When A15 RhNb3 is calculated with DFT (r2SCAN), the interband ε_2 at 0.5 eV is 109, the interband ε_2 at 0.75 eV is 83, the interband ε_2 at 1 eV is 62, the interband ε_2 at 1.25 eV is 54, the interband ε_2 at 1.5 eV is 55 and the interband ε_2 at 2 eV is 36. When SnInPtCa (space group C2/m, monoclinic) is calculated with DFT (r2SCAN), the NN Pt–Sn separation is 2.75 Å, the NN Pt–In separation is 2.78 Å and the NN Ca–Pt separation is 3.03 Å. When SnInO2F (space group P4mm, tetragonal) is calculated with r2SCAN+rVV10, the E_f is -1.9 eV per atom. When Li3As (space group Pm-3n, cubic) is calculated with M06-HF, the calculated minimum direct band gap is 5.689 eV. When interstitial O in ScInO3 (space group R-3) is calculated with hybrid DFT (HSE06), the (+2/+1) double donor level above the valence band is 0.20 eV, the (+2/+1) double donor level below the conduction band is 4.68 eV, the (+1/0) donor level above the valence band is 0.73 eV, the (+1/0) donor level below the conduction band is 4.15 eV, the (0/-2) transition level above the valence band is 3.17 eV and the (0/-2) transition level below the conduction band is 1.70 eV. We ran DFT (r2SCAN) on Fe13Si2 (space group C2/m, monoclinic) (remark: doubtful) and found that its bulk modulus B_0 is 174 GPa. We ran DFT (r2SCAN) on ZrPd3Si3 (space group Cmcm) and found that its zirconium 4d density of states at the Fermi energy per eV per zirconium atom is 0.54, its palladium 4d density of states at the Fermi energy per eV per palladium atom is 0.15 and its silicon 3p density of states at the Fermi energy per eV per silicon atom is 0.20. We ran DFT (r2SCAN) on ZnRhRuTa (space group F-43m, cubic) and found that its 5d orbital population per Ta atom (occupied states) is 3.8, its occupied Ta 5d band centre relative to E_F is -3.61 eV, its 4d orbital population per Ru atom (occupied states) is 7.6, its occupied Ru 4d band centre relative to E_F is -2.86 eV, its 4d orbital population per Rh atom (occupied states) is 8.3 and its occupied Rh 4d band centre relative to E_F is -3.58 eV. We ran SevenNet-0 (machine-learned potential) on AuNi6Pt (space group P4/mmm, tetragonal) (ε_biax = -0.75% in the (001) plane) and found that its cell volume per atom is 12 Å³/atom. When O replacing N in Ca2NF (space group Fd-3m, cubic) is calculated with r2SCAN with HSE06 band edges (remark: further charges may be stable), the zero-phonon line for hole capture in charge state -1 is 2.23 eV, the Franck–Condon relaxation energy on hole trapping by the -1 charge state is 0.80 eV, the average phonon energy for hole capture in charge state -1 is 33 meV, the classical hole capture barrier (q = -1) is 0.65 eV, the emission maximum assuming radiative hole capture by a center of charge -1 is 1.44 eV and the emission FWHM at 300 K for hole capture in charge state -1 is 0.51 eV. When Mo2TiB2 (space group P4/mbm, tetragonal) is calculated with DFT (r2SCAN), the interband ε_2 at 0.5 eV is 52, the interband ε_2 at 0.75 eV is 58, the interband ε_2 at 1 eV is 48, the interband ε_2 at 1.25 eV is 33, the interband ε_2 at 1.5 eV is 29 and the interband ε_2 at 2 eV is 30. When the (101) surface of Sr2CoO4 (space group I4/mmm) (ending in CoO over O and, on the other side, ending in O over Sr) is calculated with DFT (r2SCAN), the average surface formation energy is 1.25 J m⁻² and the tensile surface stress averaged over both faces and all in-plane directions is 0.7 N/m. When Ga5In2As6Sb (space group R3m, rhombohedral) is calculated with DFT (r2SCAN), the lowest optical phonon frequency at Γ (imaginary shown as negative) is 29.12 cm^-1. We ran DFT (r2SCAN) on K2SnSi3O9·H2O (space group P2_12_12_1, orthorhombic) and found that its magnetic moment is 0.0 μ_B/atom. We ran r2SCAN+rVV10 on L12 AuCu3 (space group Pm-3m, cubic) and found that its cell volume per atom is 13 Å³/atom. In experiments on AuCu3 (Pm-3m), the volume is 13.08 Å³/atom (diffraction). We ran DFT (r2SCAN) on OsSc6Te2 (space group P-62m, hexagonal) and found that its cell volume per atom is 22 Å³/atom. In the lab, it shows a volume of 21.63 Å³/atom (diffraction). When monteponite (CdO) is calculated with rVV10 (remark: the same as without the splitting, since it is a metal in rVV10), the NAC-corrected ω_max at Γ is 239 cm^-1. Experiment gives it a zone-centre LO phonon of 527 cm⁻¹ (cubic). When a Be vacancy defect complexed with Li replacing Be in α-BeO is calculated with hybrid DFT (HSE06) (remark: Li_Be–v_Be(+2) can rearrange into a lower defect; the host may rearrange around Li_Be–v_Be(+2); Li_Be–v_Be(+1) can rearrange into a lower defect; Li_Be–v_Be can rearrange into a lower defect), the (+2/+1) double donor level above the valence band is 0.07 eV and the (+2/+1) double donor level below the conduction band is 9.51 eV. We ran DFT (r2SCAN) on GaBaPO (space group P3m1, trigonal) (temp. 600 K) and found that its third- to second-order force ratio F_3/F_2 in percent at classical thermal displacements is 27, its four-phonon scattering as a percentage of all scattering of heat-carrying phonons is 16 and its coherences' conductivity κ_C as a percentage of total lattice thermal conductivity is 6. When Ga2Ba3Ge4O14 (space group P321, trigonal) is calculated with DFT (r2SCAN), the ion-clamped dielectric constant is 3.41, the lattice contribution to the static dielectric constant is 6.83, the refractive index is 1.85, the birefringence is 0.005, the reflectance in the transparent region below the gap is 0.089 and the electronic part of the polarisability (α_el) is 34.3 Å³ per formula unit. We ran r2SCAN+rVV10 on BaGe2PN5 (space group P2_12_12_1, orthorhombic) and found that its magnetic moment is 0.0 μ_B/atom. We ran MACE-MPA-0 (machine-learned potential) on Mg2Cd3S3Se2 (space group Imm2) (+1% uniaxial strain along [001]) and found that its cell volume per atom is 27 Å³/atom. When the (11-20) surface of Ta2Nb2CN (space group P3m1) (6.2 Å film) is calculated with DFT (r2SCAN), the electronic DOS in a window of about ±0.2 eV centered on the Fermi energy is 0.661 states/eV per atom. We ran hybrid DFT (HSE06) on Mg2Y3Li (space group P4/mmm) and found that its electronic DOS in a window of about ±0.2 eV centered on the Fermi energy is 0.979 states/eV per atom. When CuSrGe3 (space group I4mm, tetragonal) is calculated with DFT (PBEsol), the lowest optical phonon frequency at Γ (imaginary shown as negative) is 95.30 cm^-1. When CoVGe2 (space group P4/nmm, tetragonal) (ε_biax = +0.5% in the (001) plane) is calculated with optB88-vdW, the cell volume per atom is 14 Å³/atom. We ran DFT (r2SCAN) on Ru2SbAs3 (space group Pm) and found that its mean Bader charge on ruthenium atoms is -0.07 e, its mean Bader charge on antimony atoms is 0.36 e and its mean Bader charge on arsenic atoms is -0.07 e. We ran DFT (r2SCAN) on Bi3Ba4O11 (space group Amm2, orthorhombic) and found that its mass density is 6.80 g/cm³. We ran r2SCAN+U on RbCoSbF6 (space group P3) and found that its NN Co–F separation is 1.99 Å, its NN Sb–F separation is 2.07 Å and its NN Rb–F separation is 2.77 Å. When a dilute Ge impurity in NiSi2 (space group Fm-3m, cubic) is calculated with DFT (r2SCAN) (remark: it replaces Si), the ΔH_soln (at solute saturation) is 0.44 eV and the solute relaxation volume is 3.5 Å³ per solute atom. When AlNi7Ca2P3 (space group I-4m2, tetragonal) is calculated with DFT (r2SCAN), the CIE 1976 lightness is 78, the CIE a* is -2, the b* (CIELAB color) is 6 and the CIE 1976 a,b chroma is 6. We ran DFT (PBEsol) on Ga3AlP2Sb2 (space group C2, monoclinic) (ε_biax = -1% in the (100) plane) and found that its lowest optical phonon frequency at Γ (imaginary shown as negative) is 67.17 cm^-1.